First-principles data

With DFT (r2SCAN), we obtain for monoclinic Nb6C5 a volume per atom of 12.2 Å³/atom. Measurements on it find a volume of 12.00 Å³/atom (diffraction).

With r²SCAN+U, we obtain for Cu3Fe4AmO12 [Im-3] a volume per atom of 10.1 Å³/atom.

Calculations on HoPdGa [Pnma] with DFT (r2SCAN) yield a volume per atom of 19.2 Å³/atom.

With r²SCAN+rVV10, we obtain for CdSb2 [Pna21] a volume per atom of 35.3 Å³/atom.